Simulation summary

| Formula | Space group | Case | Theory | Remark | Result | experiment |
|---|---|---|---|---|---|---|
| chalcopyrite magnesium silicon arsenide | - | sheared by +1.5% between the [100] and [001] axes | DFT-r2SCAN | - | median of the optical transition energies 4.534 eV; E_strain 0.787 meV per atom; shear stress σ_s 0.720 GPa | - |
| NASICON-type Na4Fe2P3O12 | - | - | r2SCAN+SOC | - | MCA constant -0.99 MJ/m³; MCA energy -0.75 meV per magnetic atom | - |
| Cd2BaSbAs | P3m1 | - | r2SCAN+rVV10 | - | barium electric field gradient (V_zz) -0.42 ×10²¹ V/m²; asymmetry parameter η of the Ba EFG tensor 0.00; Ba NQCC (absolute value) 2.41 MHz; highest ν_NQR(Ba) 1.20 MHz; antimony electric field gradient (V_zz) 0.14 ×10²¹ V/m²; asymmetry parameter η of the Sb EFG tensor 0.00 | - |
| strontium iron chromium selenide Sr2FeCrSe6 | Fm-3m | 8 GPa | LAK | - | N(E) within ~0.2 eV of E_F 0.527 states/eV per atom; spin polarization near the Fermi level 27.42 %; largest local magnetic moment (spin contribution) 3.220 μ_B | - |
| CaSb2 (calcium diantimonide) | P2_1/m | - | r2SCAN+rVV10 | - | unscreened free-carrier plasma energy ħω_p 2.40 eV; minimum unscreened ħω_p over polarizations 1.36 eV; position of the lowest plasmon resonance 14.44 eV; fraction of incident sunlight absorbed by an opaque specimen 46 %; luminous transmittance T_lum for a 10 nm thin film 20 %; width of the photon-energy range with hyperbolic dispersion 0.02 eV | - |
| Ag4Zn5 intermetallic | I4/mmm | - | DFT-r2SCAN | - | absorptive part of the interband relative permittivity at 0.5 eV 34; absorptive part of the interband relative permittivity at 0.75 eV 18; absorptive part of the interband relative permittivity at 1 eV 11; absorptive part of the interband relative permittivity at 1.25 eV 7.2; absorptive part of the interband relative permittivity at 1.5 eV 13; absorptive part of the interband relative permittivity at 2 eV 11 | - |
| iron scandium vanadium oxide FeSc2VO6 | P1 | - | r2SCAN+U | - | stiffness matrix element C44 62.7 GPa; stiffness matrix element C55 75.9 GPa; stiffness matrix element C66 75.9 GPa; stiffness matrix element C14 3.7 GPa; stiffness matrix element C15 13.0 GPa; stiffness matrix element C16 -2.7 GPa | - |
| Y2Ru2Zn15 intermetallic | R-3m | - | DFT-r2SCAN | - | absorptive part of the interband relative permittivity at 3 eV 12; absorptive part of the interband relative permittivity at 5 eV 9.1 | - |
| Ba4RhSbO8 | Cmmm | Rh on Sb's site | DFT-HSE06 | further charges may be stable | acceptor ionization energy (0/1-) 0.47 eV; trap depth E_c − E_t (0/1-) 1.37 eV; trap level E_t − E_v (1-/2-) 0.99 eV; trap depth E_c − E_t (1-/2-) 0.85 eV | - |
| Ga3InPAs3 | Amm2 | - | DFT-r2SCAN | - | lowest optical-branch frequency at the BZ center (negative for an imaginary mode) 48.58 cm^-1 | - |
| cubic zinc sulfide | - | - | DFT-r2SCAN | - | shear modulus G 36 GPa; Young's modulus (Y) 93 GPa | shear modulus 31.2 GPa (β), Young's modulus 87.6 GPa |
| Eu2O5C | Cmcm | - | DFT-r2SCAN | - | avg. Bader charge (Eu) 2.11 e; avg. Bader charge (C) 2.37 e; avg. Bader charge (O) -1.32 e | - |
| Nb2VZn intermetallic | P4/mmm | - | DFT-r2SCAN | - | ρλ figure of merit along the worst transport axis 11.8 ×10⁻¹⁶ Ω m² | - |
| HfZrO4 (HZO) | Pc | Si(Hf)-H(i), atomically ordered alloy | DFT-HSE06 | - | M_tot (q = +1) 0 μ_B; M_tot (q = -1) 0 μ_B | - |
| Ni2In-type strontium fluoride | - | p-type carriers | HSE06+SOC | - | thermopower S with 1e+18 carriers/cm³ at 900 K 839 μV K⁻¹; thermopower S with 1e+19 carriers/cm³ at 900 K 640 μV K⁻¹; thermopower S with 1e+20 carriers/cm³ at 900 K 442 μV K⁻¹; thermopower S with 1e+21 carriers/cm³ at 900 K 247 μV K⁻¹ | - |
| WRh intermetallic | Pmma | - | HISS | - | lowest optical-branch frequency at the BZ center (negative for an imaginary mode) -55.47 cm^-1 | - |